DFT results

crystal, space group, system, theory, remark, result, lab value
Na5GeAs3, "P21/c, no. 14", -, r2SCAN, -, elastic constant (C11) 54.9 GPa; elastic constant (C12) 17.2 GPa; elastic constant (C13) 23.5 GPa; elastic constant (C22) 44.2 GPa; elastic constant (C23) 18.6 GPa; elastic constant (C33) 48.7 GPa, -
LuPb, "Cmcm, no. 63", lattice parameters set to ScPb values, PET-MAD-S 1.6 (machine-learned potential), -, lowest optical phonon at the zone centre (negative if imaginary) 25.78 cm⁻¹, -
Sc3HgO, "Pm-3m, no. 221", -, r2SCAN, -, colour CIELAB (L*) 82; colour CIELAB (a*) -3; colour CIELAB (b*) 8; colour CIELAB (C*) 8, -
Ag2AsF8, "C2/m, no. 12", -, rev-vdW-DF2, -, energy of formation -1.68 eV per atom, -
Ti4GaO2, "R3m, no. 160", -, "a learned potential, on a structure that the potential relaxed and DFT didn't", -, "volume by a learned potential, on a structure that it relaxed and DFT didn't 13.32 Å³ per atom; formation energy by a learned potential, on a structure that it relaxed and DFT didn't -1.549 eV per atom; energy above rivals by a learned potential, on a structure that it relaxed and DFT didn't 255 meV per atom", -
PrP, "Fm-3m, no. 225", free carriers (electrons), r2SCAN with spin–orbit coupling, "The undoped crystal's own electrons and holes change the coefficient by 10 μV/K or more up to 10²⁰ per cm³ at 300 K, up to 10²⁰ at 600 K and up to 10²⁰ at 900 K, and the second set's often at heavier doping and lower temperature too. Those values hang on the overlap, and on giving electrons and holes the same relaxation time. r2SCAN can close a real gap. In the DFT code and without spin-orbit coupling, HSE06 gives these bands no gap", Seebeck coefficient at 900 K (doping 1e+18 per cm³) -9 μV/K; Seebeck coefficient at 900 K (doping 1e+19 per cm³) -10 μV/K; Seebeck coefficient at 900 K (doping 1e+20 per cm³) -18 μV/K; Seebeck coefficient at 900 K (doping 1e+21 per cm³) -49 μV/K, -
La2Pd6BSn, "C2/m, no. 12", -, HISS, -, density of states within about 0.4 eV of the Fermi level 0.399 states/eV per atom, -
ScTi9N9, "P-1, no. 2", -, r2SCAN, -, resistivity times mean free path along worst axis 21.2 ×10⁻¹⁶ Ω m², -
RbCuTiS3, "P21/m, no. 11", -, r2SCAN, -, hole mass (along b) 0.48 m_e; hole mass (along [101]) 1.3 m_e, -
Ni2O(SO4), C2/m, -, r2SCAN+U, -, elastic constant (C44) 28.2 GPa; elastic constant (C55) 34.4 GPa; elastic constant (C66) 38.2 GPa; elastic constant (C15) 14.6 GPa; elastic constant (C25) 35.2 GPa; elastic constant (C35) 41.0 GPa, -
RbMnInCl4, "P21/m, no. 11", -, r2SCAN+U+rVV10, -, hole mass (at 9° from a) 1.0 m_e; hole mass (at 9° from the normal to the ab plane) 5.1 m_e; hole mass (along b) 6.1 m_e, -
Ti2MnIr2PdGa2, P-4m2, -, PET-OMat-S (machine-learned potential), -, bulk modulus 192 GPa, -
KCoUSe3, "Cmcm, no. 63", calculated at 300 K, r2SCAN+rVV10, -, lattice thermal conductivity within one 100 nm grain (a) 2.4 W/(m K); lattice thermal conductivity within one 100 nm grain (b) 0.49 W/(m K); lattice thermal conductivity within one 100 nm grain (c) 2.0 W/(m K), -
C2H2CdIN3S, "Pbcn, no. 60", -, r2SCAN+rVV10, -, "electrons per atom (filled shells, Cd 4d) 10; band centre from the valence band top (filled shells, Cd 4d) -7.41 eV; electrons per atom (filled shells, C 2p) 2.3; band centre from the valence band top (filled shells, C 2p) -6.18 eV; electrons per atom (filled shells, N 2p) 3.6; band centre from the valence band top (filled shells, N 2p) -5.72 eV", -
V2MnGa, "Immm, no. 71", -, r2SCAN, -, permittivity at 633 nm (ε1) 12; permittivity at 633 nm (ε2) 26, -
ZnCd2C3N6, "C2/m, no. 12", (010) in-plane biaxial strain of +2%, r2SCAN, -, lowest optical phonon at the zone centre (negative if imaginary) 82.63 cm⁻¹; mean electronic relative permittivity 4.261; long-wavelength refractive index (mean over directions) 2.064, -
LaCuSe2, P21/c, "Mg on La's site, in the growth that favours it most", r2SCAN with HSE06 band edges, further charges may be stable, formation energy with Fermi level at valence band top (charge +1) 1.44 eV; formation energy with Fermi level at valence band top (charge -1) 1.57 eV, -
Sc10B2Br15, "P-1, no. 2", -, r2SCAN, -, net moment 0.04 μB per atom, -
Cu2(SeO3)2·H2O, P21/c, -, r2SCAN+U, -, volume 11.9 Å³ per atom, volume = 11.85 Å³/atom (diffraction)
KNbO3, Amm2, "Ir substituting for Nb, 1 in 6", r2SCAN+D3(BJ)-ATM, -, net spin moment of the cell 2 μB; largest spin moment on one atom 0.830 μB, -
Sr2YTaO6, "I4/m, no. 87", -, r2SCAN, -, field gradient Vzz (Ta) 1.30 ×10²¹ V/m²; field gradient's asymmetry (Ta) 0.00; quadrupole coupling size (Ta) 99.4 MHz; highest NQR line (Ta) 21.3 MHz, -
BaTi2O3F4, "Fmm2, no. 42", -, "r2SCANh, of the electrons alone, at long wavelengths", -, birefringence 0.324; refractive index 1.828, -
ordered VMoS0.5Se3.5, "P3m1, no. 156", -, r2SCAN+rVV10, -, net moment 0.16 μB per atom, -
HfZr3O8, P1, electrons, r2SCAN with spin–orbit coupling, -, Seebeck coefficient at 300 K (doping 1e+18 per cm³) -699 μV/K; Seebeck coefficient at 300 K (doping 1e+19 per cm³) -502 μV/K; Seebeck coefficient at 300 K (doping 1e+20 per cm³) -309 μV/K; Seebeck coefficient at 300 K (doping 1e+21 per cm³) -141 μV/K, -
Hf2TeS6, "C2/m, no. 12", -, HSE06 with spin–orbit coupling, -, "undoped Seebeck coefficient (best conducting, 900 K) -593 μV/K; undoped Seebeck coefficient (second, 900 K) 67 μV/K; undoped Seebeck coefficient (third, 900 K) 501 μV/K", -
NiMn2O6, "P-31m, no. 162", -, r2SCAN+U, -, nearest neighbours (Mn–O) 1.87 Å; nearest neighbours (Ni–O) 2.02 Å, -
Ca2CoPt4Ge3, "P-4m2, no. 115", -, r2SCAN, -, net moment 0.00 μB per atom, -
half-Heusler ScNiBi, "F-43m, no. 216", calculated at 600 K, r2SCAN, -, cubic forces at classical thermal displacements percent of harmonic 22; four phonon percent of heat carrying phonons scattering 10; tunnelling percent of conductivity 1, -
SrZnCo(PO4)2, P-1, -, HSE06, -, sizes of the largest moments within atomic spheres (Co) 2.61 μB, -
SrPbF6, "R-3, no. 148", -, HSE06, -, elastic constant C33 45.32 GPa; elastic constant C44 37.08 GPa; Poisson's ratio (Hill average) 0.296; longitudinal speed of sound in a polycrystal 3.920 km/s; transverse speed of sound in a polycrystal 2.111 km/s; elastic Debye temperature 248.9 K, -
K2Cd(CO3)2, "R-3m, no. 166", -, r2SCAN, -, highest phonon frequency 1548 cm-1; highest longitudinal phonon frequency at gamma 1548 cm-1; mean phonon frequency 475 cm-1; Debye temperature of the mean phonon frequency 911 K; widest phonon gap 355 cm-1; zero point energy 88.3 meV/atom, -
MoCr5, "Cmmm, no. 65", -, r2SCAN, -, states at the Fermi level 0.19 per eV per atom, -